DFT results

## Hf4RuAg3 in P4/mmm
DFT (r2SCAN) results
mean atomic volume: 18.8 Å^3/atom

## Zn2TeS in Cm, No. 8
DFT (r2SCAN) results
mean atomic volume: 23.8 Å^3/atom

## PaV3O6 in R3, No. 146
DFT (r2SCAN) results
mean atomic volume: 11.5 Å^3/atom

## KHS in R3m, No. 160
SevenNet-0 (machine-learned potential) results
mean atomic volume: 24.1 Å^3/atom

## GaTaO4 in Immm, No. 71
DFT (PBEsol) results
mean atomic volume: 10.9 Å^3/atom

## Nb4SiC2P in P-6m2
PET-OMAD-S (machine-learned potential) results
mean atomic volume: 13.5 Å^3/atom

## Ca3Mg6Sb2PAs3 in P31m, No. 157
DFT (PBEsol) results
mean atomic volume: 24.3 Å^3/atom

## Ir5Pt3 in P4/mmm, No. 123
hybrid DFT (HSE06) results
mean atomic volume: 14.4 Å^3/atom

## NiVTcO7 in P2_13, No. 198
r2SCAN+U+rVV10 results
mean atomic volume: 15.4 Å^3/atom

## Bi2Nb3Te5 in I-43m, No. 217
r2SCAN+rVV10 results
mean atomic volume: 24.7 Å^3/atom

## Ba2MnPt3Sb4 in P-4m2, No. 115
r2SCAN+rVV10 results
mean atomic volume: 24.3 Å^3/atom

## Ga5P2Sb3 in R3m, No. 160
DFT (PBEsol) results
mean atomic volume: 25.1 Å^3/atom

## Mo2RhNi in I4/mmm, No. 139
MACE-MPA-0 (machine-learned potential) results
mean atomic volume: 14.1 Å^3/atom

## In4Ga2P3As3 in Pmm2, No. 25
DFT (PBEsol) results
mean atomic volume: 24.9 Å^3/atom

## CsInSe2 in C2/c, No. 15
DFT (r2SCAN) results
mean atomic volume: 38.5 Å^3/atom

## La2Au2Sn in P4/mbm, No. 127
DFT (r2SCAN) results
mean atomic volume: 26.7 Å^3/atom

## M-LiTa3O8
r2SCAN+rVV10 results
mean atomic volume: 11.3 Å^3/atom
experiment: volume 11.41 Å³/atom (diffraction)

## Co2AgNi in P4/mmm, No. 123
DFT (PBEsol) results
mean atomic volume: 12.0 Å^3/atom

## MgCuAl in Imma, at 10 GPa
EAM (force field) results
mean atomic volume: 15.2 Å^3/atom

## Y11In6Ge4 in I4/mmm
DFT (r2SCAN) results
mean atomic volume: 25.7 Å^3/atom

## Mg3Zn2Se5 in I-4m2, No. 119
DFT (r2SCAN) results
mean atomic volume: 24.8 Å^3/atom

## La2PbTiO6 in R-3, No. 148
DFT (PBEsol) results
mean atomic volume: 14.7 Å^3/atom

## MnCo3Al2 in P4/mmm, No. 123
DFT (PBEsol) results
mean atomic volume: 11.2 Å^3/atom

## TiCo2Al2 in I4/mmm, at 6 GPa
optB86b-vdW results
mean atomic volume: 12.7 Å^3/atom